Simulation summary

r2SCAN predicts that europium-151 Mössbauer spectra of EuPdPtAl₂ in P4/nmm has an isomeric shift of Eu referred to EuF₃ of -7.5 mm/s, a Eu quadrupole interaction eQV_zz of 6.85 mm/s, a V_zz(Eu) of 5.45 ×10²¹ V/m² and a quadrupole asymmetry parameter for europium of 0.06.
r2SCAN predicts that Ba₂Ir₂Zn in Immm has a calculated band gap E_g of 0.00 eV.
r2SCAN+U gives Li₂MnCl₄ in Imma a mean Mn spin moment together with the spin it induces in its surroundings of 5 μ_B.
HSE06 predicts that La₂PaN₄ in Pbam has a calculated band gap E_g of 0.56 eV.
PBEsol+DMFT at 600 K with a fixed double counting gives Fe₃Si₄B in I4/mcm (double counting: fixed, bands: pbesol, kelvin: 600) a percentage of magnetic-ion-derived states at the poorer edge of the DMFT gap E_g, reported as 0 if E_g is zero or set by a wide band of 0.00 %.
r2SCAN gives CrNi₂Pd₆ in C2/m a formation energy of -0.03 eV per atom.
r2SCAN predicts that HfNi₄Au in F4̄3m has a DOS at the Fermi level of 0.62 per eV per atom.
r2SCAN predicts that NZP-type RbTi₂(PO₄)₃ has a 1D u_rms(Rb) at 298 K of 0.154 Å, a 1D u_rms(Ti) at 298 K of 0.065 Å, a 1D u_rms(P) at 298 K of 0.066 Å and a 1D u_rms(O) at 298 K of 0.102 Å.
r2SCAN + spin-orbit coupling predicts that p-type carriers in Rb₂MgH₄ in Pnma has a thermoelectric power at 300 K and a carrier density of 1e+18 cm⁻³ of 664 μV/K, a thermoelectric power at 300 K and a carrier density of 1e+19 cm⁻³ of 466 μV/K, a thermoelectric power at 300 K and a carrier density of 1e+20 cm⁻³ of 270 μV/K and a thermoelectric power at 300 K and a carrier density of 1e+21 cm⁻³ of 93 μV/K.
r2SCAN+D4 gives C15 HfZn₂ a volume of 16.0 Å³ per atom. Measurements on HfZn2 (Fd-3m) find a volume of 16.34 Å³/atom (diffraction).
r2SCAN+rVV10 gives a-La₀.₅Ta₀.₁₉Hf₀.₁₇Bi₀.₁₄O₁.₇₇ (remark: a learned potential made the glass) a material density of 7.53 g cm⁻³.
r2SCAN gives V₃Co₂Ga₂ in R3̄m a 3d-projected local density of states at the Fermi level per eV per vanadium atom of 0.88, a 3d-projected local density of states at the Fermi level per eV per cobalt atom of 0.50, a 4s-projected local density of states at the Fermi level per eV per gallium atom of 0.015 and a 4p-projected local density of states at the Fermi level per eV per gallium atom of 0.18.
r2SCAN+U predicts that MnGaTeO6 in C2/c has an effective density of states in the valence band at 300 K of 4.2e+19 cm^-3, a ΔE to next VB (same spin) of 0.21 eV and an energy distance to the opposite-spin VBM of 0.36 eV.
HSE06 predicts that orthorhombic tridymite (silicon dioxide) in C222₁ (-2% biaxial strain in the (100) plane) has a volume of 14.7 Å³ per atom. In experiments on unstrained SiO2 (C2221), the volume is 15.08 Å³/atom (diffraction).
r2SCAN+U+rVV10 predicts that CoSn₂F₆·6H₂O in P1̄ has a calculated band gap E_g of 3.94 eV.
DD-RSH-CAM gives Zr₃S₂Se₄ in R3 (+2% uniaxial strain along [0001], other dimensions held) a calculated band gap E_g of 1.35 eV.
r2SCAN+rVV10 predicts that RbOsBr₆ in R3̄m has an Os–Br nearest-neighbor distance of 2.46 Å and a Rb–Br nearest-neighbor distance of 3.56 Å.
r2SCAN+rVV10 shifted to the HSE06 gap predicts that Cs₄SnS₄ in P4₂/nmc has a RI at 589 nm (polarization ⊥ c) of 1.99 and a n (E ∥ c, λ = 589 nm) of 1.98.
r2SCAN+U+rVV10 predicts that Ag2MoO4 in Fd-3m has a bulk modulus B of 92 GPa.
r2SCAN predicts that Ca6Mg5Ag in Cmmm has an elastic constant C11 of 58.8 GPa, an elastic constant C12 of 3.7 GPa, an elastic constant C13 of 22.0 GPa, an elastic constant C22 of 55.3 GPa, an elastic constant C23 of 24.0 GPa and an elastic constant C33 of 37.0 GPa.
LC-ωPBE gives CaCd₃F₄Cl₄ in Pm (remark: doubtful: it includes the strain energy of another functional's geometry) a CdFCl–CaFCl mixing energy (R3̄m endmembers as reference) of -3.122 meV atom⁻¹.
r2SCAN+rVV10 gives CaTiSb₃ in Pbcm a mean net atomic charge of Ca from Bader analysis of 1.40 e, a mean net atomic charge of Ti from Bader analysis of 1.24 e and a mean net atomic charge of Sb from Bader analysis of -0.88 e.
r2SCAN gives Sn₆SiO₈ in P6₃mc a calculated minimum vertical gap between the valence and conduction bands of 2.09 eV and a calculated E_g^SOC of 2.07 eV.
r2SCAN+U+rVV10 gives ordered TiI₀.₅Cl₁.₅ in Pmn2₁ a distance to the convex hull of 27 meV atom⁻¹, a D_calc of 3.41 g cm⁻³ and an E_form (SOC) of -1.634 eV per atom.